Calculated properties

r²SCAN run on SrHo₂S₄ (Pnma), at 300 K finished: frequency at 50% cumulative lattice thermal conductivity = 42 1/cm, frequency at 90% cumulative lattice thermal conductivity = 104 1/cm
r2SCAN+U run on HfVO₄ (P2/c) finished: incompressibility = 245 GPa
GGA-PBEsol run on Au₂AgSn (R3m) finished: ΔE_f = 0.00 eV per atom
r²SCAN run on ScIn₂N₃ (P3m1), +1% biaxial strain in the (0001) plane finished: strain perpendicular to the (0001) plane = -0.718 %
r²SCAN run on SrPtAl (Pnma) finished: plasma frequency = 3.75 eV, root mean square (RMS) electron velocity on the Fermi surface = 5.08 ×10⁵ m/s, ρλ = 19.2 ×10⁻¹⁶ Ω m², minimum plasma frequency = 3.16 eV, maximum plasma frequency = 4.57 eV, ρλ along the most favorable axis = 12.8 ×10⁻¹⁶ Ω m²
r²SCAN run on CaAg₂GaF₈ (P2/m) finished: mean Ag spin moment together with the spin it induces in its surroundings = 0.50 Bohr magnetons
r²SCAN run on Sr3Ni7B2 (R-3m) finished: V_zz at the B nucleus = -0.25 ×10²¹ V/m², electric field gradient asymmetry η at the boron nucleus = 0.00, absolute value of the nuclear quadrupole coupling constant of boron = 0.247 MHz, highest B NQR frequency = 0.124 MHz
r²SCAN run on Hf₂Cr₃Fe (C2/m) finished: slope of ln(magnetic moment) vs. ln(volume) = 4.01, bulk modulus under hydrostatic loading = 100 GPa
HSE run on 4H-SiC (P6₃mc), Fᵢ–B_C center finished: complex binding energy ((B_C–Fᵢ)[+2] from B_C[+1] + Fᵢ[+1], energy cost of separating the pair) = 2.18 eV, complex binding energy ((B_C–Fᵢ)[+1] from B_C[0] + Fᵢ[+1], energy cost of separating the pair) = 1.91 eV, complex binding energy ((B_C–Fᵢ)[0] from B_C[−1] + Fᵢ[+1], energy cost of separating the pair) = 1.99 eV, complex binding energy ((B_C–Fᵢ)[−2] from B_C[−1] + Fᵢ[−1], energy cost of separating the pair) = -0.51 eV
r2SCAN+rVV10 with HSE06 band edges run on BiInTeS₂ (P2₁/m), Hᵢ center, in the growth that favours it most finished: E_f(q = +1, E_F = E_VBM) = 0.13 eV, E_f(q = -1, E_F = E_VBM) = 2.92 eV
r2SCAN+rVV10 run on BaAgBi (P63/mmc) finished: bulk/shear modulus ratio = 1.55, longitudinal speed of sound = 3.13 km/s, transverse speed of sound = 1.85 km/s, Debye velocity = 2.05 km/s, characteristic Debye temperature Θ = 191 K, minimum lattice contribution to the thermal conductivity = 0.37 W/m·K; vs measured: Debye temperature 173 K (single crystal, calorimetric, low-temperature Cp/T fit with T^3 and T^5 terms)
r2SCAN+rVV10 run on Ca(NH3)2Cl2 (Imma) finished: effective electron mass in the b direction = 0.46 m_0, effective mass of electrons along the crystallographic a axis = 0.46 m_0, m_e*[001] = 0.47 m_0